r2SCAN run on tetragonal MgNi2Al2 (P4/mbm, No. 127) finished: unsigned quadrupole coupling constant (QCC) of Ni = 8.39 MHz, Ni NQR frequency ν_NQR (highest line) = 4.38 MHz, electric field gradient (EFG) V_zz at aluminum nuclei = 1.48 ×10²¹ V/m², Al quadrupolar asymmetry parameter η_Q = 0.46, unsigned quadrupole coupling constant (QCC) of Al = 5.23 MHz, Al NQR frequency ν_NQR (highest line) = 1.51 MHz
r2SCAN run on cubic Hf6Co7Ga16 (Fm-3m, No. 225) finished: density of states at the Fermi level with spin-orbit coupling = 0.61 per eV per atom
r²SCAN+rVV10 run on RbBiSiS4 (P21/c) finished: electron occupation of the 3p subshell per sulfur atom = 4.7, occupied S 3p band centre relative to the VBM = -1.92 eV
r2SCAN run on tetragonal LaIrPtGe2 (P4/nmm, No. 129) finished: electron occupation of the 5d subshell per lanthanum atom = 2.1, DOS-weighted average of E − E_F over occupied La 5d states = -3.00 eV, electron occupation of the 4f subshell per lanthanum atom = 0.2, DOS-weighted average of E − E_F over occupied La 4f states = -2.25 eV, electron occupation of the 5d subshell per iridium atom = 8.0, DOS-weighted average of E − E_F over occupied Ir 5d states = -3.19 eV
PBEsol run on mullite-type Bi2Fe4O9, Cd_Bi defect, sublattice concentration 1/4 (remark: not the ground state; doubtful: the moment doesn't fit the electron count, so bands are partly filled on this k-mesh) finished: electronic density of states near the Fermi level (within about 0.4 eV) = 0.621 states/eV per atom, spin polarization near E_F = -40.20 %, net spin magnetic moment per cell = 22.04 Bohr magnetons, max. atomic spin moment m_s = 3.342 Bohr magnetons
PBEsol run on rhombohedral Pb2AsI (R3m, No. 160) finished: electronic density of states near the Fermi level (within about 0.2 eV) = 0.065 states/eV per atom
r2SCAN run on monoclinic Ca3In2P4 (C2/c, No. 15) finished: second-order elastic constant C11 = 99.4 GPa, second-order elastic constant C12 = 31.6 GPa, second-order elastic constant C13 = 27.5 GPa, second-order elastic constant C22 = 119 GPa, second-order elastic constant C23 = 46.7 GPa, second-order elastic constant C33 = 45.9 GPa
PBEsol run on double perovskite LiLa2MoO6, V_O^{×} defect (site 3 of 3), 40-site supercell (remark: doubtful: two programs disagree under PBEsol) finished: max. atomic spin moment m_s = 1.010 Bohr magnetons
r²SCAN with HSE06 band edges run on NaSi (C2/c), Ga on Si's site, site 8f at 0.06 0.2 0.69 finished: FWHM at 300 K of the luminescence from electron capture by a centre of charge 0 = 0.34 eV
AMSET (on r²SCAN's bands) run on trigonal NaSbTeO6 (P321, No. 150), wavelength: 248, thickness: 2000, diameter: 80, bias: 5, gap: HSE06, bands: semilocal finished: photodiode electron mobility μ_n = 106.7 cm2/V·s, hole drift mobility in the photodiode = 1.3 cm2/V·s
r2SCAN run on wurtz-kesterite Li2ZnSnS4 (remark: signs depend on the cell's orientation) finished: piezoelectric strain coefficient d31 = -0.4 pC/N, piezoelectric strain coefficient d32 = 0.4 pC/N, piezoelectric strain coefficient d33 = -0.1 pC/N, piezoelectric strain coefficient d35 = 6.0 pC/N
r2SCAN run on orthorhombic uranyl dichloride (Pnma, No. 62) finished: average volume per atom = 22 Å^3/atom; vs measured: volume 20.99 Å³/atom (diffraction)
r2SCAN run on monoclinic Y4RhSb (C2/c, No. 15) finished: magnetic moment per atom = 0.0 Bohr magnetons per atom
r2SCAN run on tetragonal Pd15InBi4 (P4/mmm, No. 123) finished: resistivity–mean free path product along the worst axis = 34.6 ×10⁻¹⁶ Ω m²
r2SCAN run on Cu6Zn3Sn3Se4S8 (Cm) finished: second-order elastic constant C44 = 41.4 GPa, second-order elastic constant C55 = 40.5 GPa, second-order elastic constant C66 = 17.2 GPa, second-order elastic constant C15 = 0.0 GPa, second-order elastic constant C25 = 0.0 GPa, second-order elastic constant C35 = -0.2 GPa
r²SCAN+D3(BJ) run on monoclinic NbMoSe2Te2 (Cm, No. 8), sheet, N = 2 layers finished: cleavage energy = 0.5 J/m²